Computed values

[PET-MAD-S 1.6 (machine-learned potential)] Ba3NaMg4 (P4/mmm, No. 123) (remark: without LO-TO splitting): maximum zone-center phonon frequency (no LO-TO splitting) = 164 cm^-1
[DFT (PBEsol)] In2Ga2As3Sb (R3m) (remark: without LO-TO splitting): maximum zone-center phonon frequency (no LO-TO splitting) = 248 cm^-1
[r2SCAN meta-GGA] BaGe2 (Pnma) (remark: without LO-TO splitting): maximum zone-center phonon frequency (no LO-TO splitting) = 289 cm^-1
[DFT (PBEsol)] ordered Hg0.75Zn0.25Se0.5Te0.5 (Pmm2, No. 25) (remark: without LO-TO splitting): maximum zone-center phonon frequency (no LO-TO splitting) = 183 cm^-1
[MACE-MPA-0+D3(BJ) (machine-learned potential)] ordered Ta0.75Nb0.25CoGe (P-43m, No. 215) (remark: without LO-TO splitting): maximum zone-center phonon frequency (no LO-TO splitting) = 258 cm^-1
[r2SCAN+rVV10] SrBi2O4 (R-3m, No. 166) (remark: without LO-TO splitting): maximum zone-center phonon frequency (no LO-TO splitting) = 696 cm^-1
[DFT (PBEsol)] BaSrCa2P2O (I4mm, No. 107) (remark: without LO-TO splitting): maximum zone-center phonon frequency (no LO-TO splitting) = 384 cm^-1
[r2SCAN meta-GGA] CaZr2IrO8 (Cmmm, No. 65) (remark: without LO-TO splitting): maximum zone-center phonon frequency (no LO-TO splitting) = 807 cm^-1
[r2SCAN+U] MgFeAlO4 (P4122, No. 91) (remark: without LO-TO splitting): maximum zone-center phonon frequency (no LO-TO splitting) = 718 cm^-1
[PET-MAD-S 1.6 (machine-learned potential)] InGa5AlP7 (R3m) (remark: without LO-TO splitting): maximum zone-center phonon frequency (no LO-TO splitting) = 457 cm^-1
[DFT (PBEsol)] BaGaH5 (F-43m) (remark: without LO-TO splitting): maximum zone-center phonon frequency (no LO-TO splitting) = 1755 cm^-1
[r2SCAN meta-GGA] Ti(SeO3)2 (P21/c) (remark: without LO-TO splitting): maximum zone-center phonon frequency (no LO-TO splitting) = 916 cm^-1
[PET-MAD-S 1.6 (machine-learned potential)] In4NP3 (P3m1, No. 156) (remark: without LO-TO splitting): maximum zone-center phonon frequency (no LO-TO splitting) = 522 cm^-1
[DFT (PBEsol)] LiNa2AgO2 (I4/mmm, No. 139) (remark: without LO-TO splitting): maximum zone-center phonon frequency (no LO-TO splitting) = 768 cm^-1
[HSE06 hybrid DFT] LiRhSe2 (R-3m) (remark: without LO-TO splitting): maximum zone-center phonon frequency (no LO-TO splitting) = 243 cm^-1
[r2SCAN meta-GGA] Ca2LaNbO6 (R3, No. 146), under an applied pressure of 4 GPa (remark: without LO-TO splitting): maximum zone-center phonon frequency (no LO-TO splitting) = 740 cm^-1
[HISS] AlB2 (P6/mmm, No. 191), ε = +1% along [0001], all other strain components zero (remark: without LO-TO splitting): maximum zone-center phonon frequency (no LO-TO splitting) = 1044 cm^-1 [measured: unstrained AlB2 (hexagonal AlB2-type, P6/mmm): highest zone-centre phonon 980 cm⁻¹ (Raman scattering)]
[r2SCAN+D3(BJ)] Ti2ZrS4Se2 (P3m1, No. 156), (0001) in-plane biaxial strain of -0.5% (remark: without LO-TO splitting): maximum zone-center phonon frequency (no LO-TO splitting) = 368 cm^-1
[MACE-MPA-0 (machine-learned potential)] ordered Mg0.4Zn0.6Te (I-4m2, No. 119) (remark: without LO-TO splitting): maximum zone-center phonon frequency (no LO-TO splitting) = 266 cm^-1
[PET-OMAD-S (machine-learned potential)] ordered Rb0.75Li0.25I2 (Cm, No. 8) (remark: without LO-TO splitting): maximum zone-center phonon frequency (no LO-TO splitting) = 255 cm^-1
[PET-OMAD-S (machine-learned potential)] SiO2 (Pna21) (remark: without LO-TO splitting): maximum zone-center phonon frequency (no LO-TO splitting) = 1165 cm^-1 [measured: SiO2 (rutile (stishovite), P42/mnm): highest zone-centre phonon 967 cm⁻¹ (Raman scattering)]
[PET-OMat-S (machine-learned potential)] KHfCl3 (P63/mmc, No. 194) (remark: without LO-TO splitting): maximum zone-center phonon frequency (no LO-TO splitting) = 268 cm^-1
[r2SCAN meta-GGA] ordered Ba0.5Sr0.5V2N4 (P-31m, No. 162) (remark: without LO-TO splitting): maximum zone-center phonon frequency (no LO-TO splitting) = 991 cm^-1
[r2SCAN meta-GGA] PdInF6 (P-1, No. 2) (remark: without LO-TO splitting): maximum zone-center phonon frequency (no LO-TO splitting) = 582 cm^-1
[r2SCAN+U] NaUI4Cl2 (C2, No. 5) (remark: without LO-TO splitting): maximum zone-center phonon frequency (no LO-TO splitting) = 287 cm^-1
[BLYP] spinel ZnCo2O4 (remark: without LO-TO splitting): maximum zone-center phonon frequency (no LO-TO splitting) = 657 cm^-1 [measured: ZnCo2O4 (Fd-3m): highest zone-centre phonon 717.8 cm⁻¹ (film, resonance Raman)]
[HSE06 hybrid DFT] ordered Mg0.5Hg0.5ThN2 (Pmm2, No. 25) (remark: without LO-TO splitting): maximum zone-center phonon frequency (no LO-TO splitting) = 562 cm^-1
[PET-MAD-S 1.6 (machine-learned potential)] AgBiF4 (I41/amd), +2.4% biaxial strain in the (001) plane (remark: without LO-TO splitting): maximum zone-center phonon frequency (no LO-TO splitting) = 418 cm^-1
[DFT-LDA] CuGa2Te4 (I-42m), started as Fmm2 (remark: without LO-TO splitting): maximum zone-center phonon frequency (no LO-TO splitting) = 236 cm^-1
[r2SCAN meta-GGA] RbScO2 (P63/mmc, No. 194), under an applied pressure of 3 GPa (remark: without LO-TO splitting): maximum zone-center phonon frequency (no LO-TO splitting) = 614 cm^-1
[MACE-MPA-0 (machine-learned potential)] CsScO2 (P63/mmc), on the lattice of CsLuO2 (remark: without LO-TO splitting): maximum zone-center phonon frequency (no LO-TO splitting) = 489 cm^-1
[PET-OMat-S (machine-learned potential)] CaIn4As2 (C2/m, No. 12) (remark: without LO-TO splitting): maximum zone-center phonon frequency (no LO-TO splitting) = 198 cm^-1